DFT results

PBEsol predicts that triclinic GeNiO2 (P1, No. 1) has a longest O–neighbour distance in the first coordination sphere of 2.042 angstrom.
r2SCAN+U+rVV10 gives triclinic AuCl6TlV (P1, No. 1) a centre of gravity of the occupied V 3d states with respect to the top of the valence band of -2.86 eV, a 3p orbital population per Cl atom (occupied states) of 5.4 and a centre of gravity of the occupied Cl 3p states with respect to the top of the valence band of -2.67 eV.
r2SCAN with HSE06 band edges predicts that the Cl_{O} defect in monoclinic Hf3N2O3 (Cm, No. 8) (site 2a at 0.81 0 0.32) has a zero-phonon line for hole capture in charge state 0 of 3.54 eV, an E_rel (h⁺ capture at q = 0) of 0.97 eV, a ⟨ħω⟩ (h⁺ capture, initial q = 0) of 44 meV, a Huang–Rhys factor (lower bound) for hole capture in the 0 charge state of 21.9, a classical hole capture barrier (q = 0) of 1.69 eV and a free-to-bound emission peak (radiative hole capture, initial q = 0) of 2.57 eV.
HSE06 gives tetragonal N2OSr3Zn (P4/mmm, No. 123) a calculated Eg of 1.9 eV.
r2SCAN+rVV10 with HSE06 band edges predicts that CeO2(111) [Fm-3m] with an Ar(111) [Fm-3m] overlayer has a VBO (Ar − CeO2) of -4.02 eV and a CBO (Ar − CeO2) of 2.91 eV.
SCAN gives trigonal PtS6SnTi (P-31c, No. 163) (remark: doubtful: it includes the strain energy of another functional's geometry) a ΔHf of -0.8 eV/atom.
r2SCAN with spin–orbit coupling gives orthorhombic Fe2Rh5V (Pbam, No. 55) a magnetic polarization J (spin only) of 0.96 T.
BEEF-vdW predicts that In6AsSb5 (P4mm) (remark: doubtful) has a D(E) averaged from about 0.4 eV below to about 0.4 eV above EF of 0.328 states/eV per atom.
r²SCAN predicts that SmAgAs2 (Pnma) has an interband contribution to ε2 at 3 eV of 14 and an interband contribution to ε2 at 5 eV of 9.0.
r²SCAN gives a (010) slab of orthorhombic Ga3GeLa3 (Imm2, No. 44) (6.6 Å film) a work function Φ of 3.4 eV.
rev-vdW-DF2 predicts that 1T-molybdenum disulfide (at 1 GPa) has a calculated Eg of 0.0 eV.
r²SCAN predicts that Ba2CaV2O8 (R-3m) has a distance to the convex hull of 54 meV atom⁻¹, a cohesive energy Ec of 6.02 eV/atom and a volumetric mass density of 4.62 g/cm3.
r²SCAN predicts that the (110) surface of MnCoAl (I4mm) has a γ_surf of 1.9 J m⁻².
r2SCAN+rVV10 gives cubic At6CeNaRb2 (Fm-3m, No. 225) a depth of the other spin channel's band edge below the valence band maximum of 0.97 eV and a CBM offset between the two spin channels of 0.90 eV.
r²SCAN gives tetragonal Lu3PdRu2 (P4/mmm, No. 123) a 4d orbital population per Pd atom (occupied states) of 9.3 and a palladium 4d band centre (filled states only, Fermi level at zero) of -3.41 eV.
r²SCAN predicts that monoclinic CuH4La (P21/m, No. 11) has a 1s orbital population per H atom (occupied states) of 1.2 and a hydrogen 1s band centre (filled states only, Fermi level at zero) of -5.91 eV.
r²SCAN gives CsSrBi (P4/nmm) (temperature: 300) a r2SCAN Boltzmann-transport lattice thermal conductivity κl along the best-conducting direction at 300 K of 0.91 W/(m K), a lattice contribution to the thermal conductivity at 300 K (directional average, single isotope per element, r2SCAN + BTE) of 0.77 W/(m K), a r2SCAN BTE 4ph share of heat-carrying phonon scattering at T = 300 K of 20.1 %, a cutoff MFP giving half of the total lattice thermal conductivity at 300 K by the BTE with the r2SCAN meta-GGA of 8.3 nm, an aa component of the lattice thermal conductivity tensor at 300 K (BTE with r2SCAN force constants) of 0.91 W/(m K) and a BTE-calculated b-direction phonon thermal conductivity κph at 300 K in r2SCAN of 0.91 W/(m K).
rVV10 predicts that monoclinic CaFe2I6 (C2/m, No. 12) has a ΔHf of -0.9 eV/atom.
r²SCAN predicts that hexagonal AgAuB2Pt6 (P6/mmm, No. 191) has a R(450 nm) of 55 %, a R(550 nm) of 57 %, a R(633 nm) of 64 % and a R(650 nm) of 66 %.
HSE06 gives a random alloy of Zn0.511Mg0.489Se (F-43m, No. 216) a calculated Eg^SOC of 2.85 eV and a calculated band gap bowing parameter of 0.38 eV.
PBEsol predicts that tetragonal Ga4MnPt5 (P4/mmm, No. 123) has a bulk modulus of 191 GPa.
r2SCAN+rVV10 predicts that C2H6AlF4N5 (Fdd2) has a ΔHf of -1.2 eV/atom.
r²SCAN gives Ti3NbSn2 (Cmmm) a shear modulus G of 54.4 GPa, a Young's modulus (Y) of 142 GPa, a Poisson ratio of 0.31, a volumetric mass density of 7.14 g/cm3, an incompressibility K of 124 GPa and a universal anisotropy index A^U of 0.92.
r²SCAN predicts that orthorhombic Ca2NiPtZn (Imm2, No. 44) has a shear modulus G of 33.7 GPa, a Young's modulus (Y) of 88.2 GPa, a Poisson ratio of 0.31, a volumetric mass density of 6.67 g/cm3, an incompressibility K of 75.3 GPa and a universal anisotropy index A^U of 0.34.
r²SCAN predicts that orthorhombic AgLa2Mg3 (Pmm2, No. 25) has a volume-normalized absorption cross section of a small nanosphere in water (400–700 nm) of 23 μm²/μm³ and a volume-normalized absorption cross section of a small nanosphere in water (700–1350 nm) of 4.6 μm²/μm³.
r2SCAN+rVV10 with HSE06 band edges gives the Te_{Br} defect in trigonal Br7Nb3S (P3m1, No. 156) (site 3d at 0.83 0.17 0.73) a transition level ε(+1/0) measured from the VBM of 0.15 eV, a transition level ε(+1/0) measured down from the CBM of 1.45 eV, a transition level ε(0/-1) measured from the VBM of 1.00 eV and a transition level ε(0/-1) measured down from the CBM of 0.60 eV.
r2SCAN+rVV10 predicts that amorphous Ta0.77Y0.23O2.27 (remark: a learned potential made the glass) has a Cahill-Pohl minimum thermal conductivity at 300 K of 0.79 W/(m K), a high-temperature limit of the Cahill-Pohl minimum thermal conductivity of 0.86 W/(m K), a speed of sound (longitudinal) of 4.24 km s⁻¹ and a vT of 2.21 km s⁻¹.
GW (G₀W₀@r2SCAN) predicts that pseudobrookite-type iron dititanate has a Z factor at the valence band edge of 0.57 and a quasiparticle weight at the conduction band minimum of 0.66.
r²SCAN predicts that wolframite indium tantalate (remark: without LO-TO splitting) has a highest-frequency Γ mode without LO–TO splitting of 820 cm⁻¹. Experimentally, it has a highest zone-centre phonon of 829 cm⁻¹ (powder, Raman scattering).
r²SCAN gives monoclinic NaO5PaTi (C2/c, No. 15) a distance to the convex hull of 73 meV atom⁻¹, a cohesive energy Ec of 6.59 eV/atom, a volumetric mass density of 4.82 g/cm3 and a SOC-corrected formation energy of -3.309 eV/atom.
G₀W₀@r2SCAN gives calcite-type VBO3 (R-3c) (start: r²SCAN) a spin splitting of the conduction band edge (r2SCAN+G0W0) of 1.33 eV and a spin splitting ΔE_VBM (G₀W₀/r²SCAN) of 2.98 eV.
r²SCAN gives tetragonal CoFe6Si (P4/mmm, No. 123) a μ0M of 2.17 T and a spin polarization at the Fermi level of -35 %.